Calculated properties

Zn2GaSbN4 (space group No. 82); DFT-PBEsol; E_f -0.11 eV per atom
Cs2KAuO (space group No. 63); r2SCAN+rVV10, harmonic; lowest Γ-point optical phonon frequency (r2SCAN, negative if imaginary) 12 cm-1; r2SCAN frequency of the highest-lying Γ phonon before the LO-TO correction 364 cm-1; lowest phonon frequency at cell-doubling wave vectors from r2SCAN (negative values denote imaginary modes) -20 cm-1; largest imaginary phonon frequency (r2SCAN, given as negative, 0 if none) -20 cm-1; highest phonon frequency calculated with r2SCAN 364 cm-1
copper(III) fluoride (space group No. 167); DFT-PBEsol; mean linear thermal expansion coefficient at 300 K (full QHA, PBEsol) 24.3 10⁻⁶/K; PBEsol share of the thermal expansion from γ > 0 modes offset by γ < 0 modes at 300 K 2 %
CoO8I2 (space group R-3), sheet, 1 layer; rev-vdW-DF2; energy of cleavage 0.23 J/m²
hBN with C on B(0,-1) B(0,0) B(2,1) N(0,-1) N(0,1) N(1,0) at (+1, +1)% strain; r2SCAN Berry phase and orbital centroids; dipole moment change on excitation 20.2 D
potassium hexafluoroaurate (space group No. 148); DD-r2SCANH with spin-orbit coupling; theoretical band gap 7.17 eV
LiH (space group Fm-3m), at 5 GPa; DFT (LDA); G_Hill 59.68 GPa; polycrystalline Young's modulus (Hill) 132.6 GPa; elastic tensor component C11 141.0 GPa; elastic tensor component C12 14.60 GPa; elastic tensor component C44 57.45 GPa; vs lab value: LiH (Fm-3m) at ambient pressure: shear modulus = 36.5 GPa (polycrystal, 298 K, 7Li isotope, Voigt average of single-crystal constants, ultrasound), Young's modulus = 79.3 GPa (polycrystal, 298 K, 7Li isotope, Voigt average of single-crystal constants, ultrasound), C11 = 67.2 GPa (single crystal, 298 K, 7Li isotope, adiabatic), C12 = 14.9 GPa (298 K, adiabatic, 7Li isotope), C44 = 45.9 GPa (single crystal, 298 K, 7Li isotope, adiabatic)
Pb4Sn3Se7 (space group No. 166), under biaxial strain of +2% in the (0001) plane, other dimensions fixed; vdW-DF; energy relative to the unstrained structure 7.906 meV per atom; average in-plane stress (σ_xx + σ_yy)/2 (tensile > 0) 1.850 GPa
cubic BaCl2 (space group Fm-3m); PET-MAD, harmonic (on a structure that the potential relaxed and DFT didn't); frequency of the softest zone-centre optic mode with a machine-learning interatomic potential (negative when imaginary) 129 cm-1; ML-potential frequency of the top Gamma-point phonon excluding the LO shift 160 cm-1; minimum phonon frequency over cell-doubling q-points with a machine-learned interatomic potential (negative values denote imaginary frequencies) 50 cm-1; most negative phonon frequency (MLIP, 0 if no imaginary modes) 0 cm-1; maximum phonon frequency (machine-learning potential) 210 cm-1; MLIP-predicted mean phonon wavenumber 121 cm-1
LiAg (space group No. 187); DFT-PBEsol; ρ(300 K) 6.1 μΩ·cm
ordered GaTe0.5Se0.5 (space group No. 156), freestanding sheet, N = 3 layers; HSE06@PBE (remark: doubtful); surface electron affinity χ 4.14 eV
Rb5Na7Lu4F24 (space group P1); DFT (r2SCAN); net magnetic moment μ 0.00 μB per atom
Ta2TiC3 (space group No. 71); DFT (LDA); E_f -0.83 eV per atom
GaAl2PN2 (space group Cm); BLYP+D3; mean atomic volume 14.0 A^3/atom
NbTi3N4 (space group Cmmm); GFN1-xTB (tight binding); G_Hill 119.1 GPa; polycrystalline Young's modulus (Hill) 306.8 GPa; Hill-averaged Poisson ratio 0.288; isotropic aggregate V_P 7.493 km s⁻¹; transverse wave speed c_T in a polycrystalline solid 4.088 km s⁻¹; Debye temperature derived from elastic moduli 664.6 K
V4Mo2Ge3C3 (space group No. 187); DFT (r2SCAN); E_f -0.34 eV per atom
cubic lithium sulphide; DFT-PBEsol; G_Hill 33.69 GPa; polycrystalline Young's modulus (Hill) 80.01 GPa; elastic tensor component C11 86.42 GPa; elastic tensor component C12 20.79 GPa; elastic tensor component C44 34.29 GPa; Hill-averaged Poisson ratio 0.188
orthorhombic antimony(III) oxide (space group No. 56); DFT (r2SCAN); mean atomic volume 17.1 A^3/atom; vs lab value: volume = 16.56 Å³/atom (diffraction)
dolomite CaMgC2O6, under 9 GPa; DFT-PBEsol (remark: without LO-TO splitting); ω_max(Γ) 1488 cm-1; vs lab value: CaMgC2O6 (R-3) at ambient pressure: highest zone-centre phonon = 1441 cm⁻¹ (295 K, Raman)
titanium trisulfide (space group No. 11), freestanding sheet, layer number N = 1; r2SCAN+D3(BJ); energy of cleavage 0.41 J/m²
niobium oxide dibromide (space group No. 5), gap: HSE06, wavelength: 435, thickness: 500; an independent-particle absorption spectrum (r2SCAN+D4, shifted to HSE06's gap); theoretical absorption onset offset E_onset − E_g 0.31 eV; optical absorption coefficient α at 435 nm 1.07 per μm; photovoltaic efficiency limit for an absorber thickness of 500 nm 12.0 %
NaCuTe2 (space group No. 129); r2SCAN+rVV10; E_f -0.44 eV per atom
MgZnSSe (space group No. 25); DFT-PBEsol; bulk modulus B 62 GPa
Sc2RuAu (space group Fm-3m); DFT (r2SCAN); bulk modulus B 137 GPa